Computed values

* Y2Pd3AgSi4 in P-4m2: r²SCAN elastic constant C11 205 GPa, elastic constant C12 78.7 GPa, elastic constant C13 112 GPa, elastic constant C33 197 GPa, elastic constant C44 50.8 GPa, elastic constant C66 42.4 GPa
* MnPt5As in P4/mmm: r2SCAN with spin–orbit coupling magnetic anisotropy energy density -1.66 MJ/m³, E_MCA -1.1 meV per magnetic atom, magnetic polarization J (spin only) 0.50 T [expt.: saturation moment per atom 0.5059 μB (tetragonal MgPt5As-type, powder, 1.8 K, field-dependent magnetisation)]
* Cu6SnWSe4S4 in Imm2, +2.4% (010) biaxial strain: r²SCAN lowest zone-center optical phonon frequency (negative if imaginary) 50.88 1/cm
* Pt2NiAl in P4/mmm: r²SCAN B0 229 GPa
* MgPt in P4/mmm: r²SCAN Fermi-level density of states g(EF) in the presence of SOC 0.21 per eV per atom, cohesion energy calculated with SO coupling 4.30 eV atom⁻¹
* SrCaRh4 in F-43m: r²SCAN real permittivity ε′ at 633 nm -14, imaginary dielectric function ε2(633 nm) 18
* MoCo in Pmma: PBEsol+DMFT largest persistent d-electron local moment in the paramagnet 0.177 μ_B, largest unscreened (instantaneous) d-shell local moment 1.764 μ_B, mass enhancement factor 1.323
* thiourea phase V (CH4N2S): HSE06+D3 electron effective mass 1.33 m_0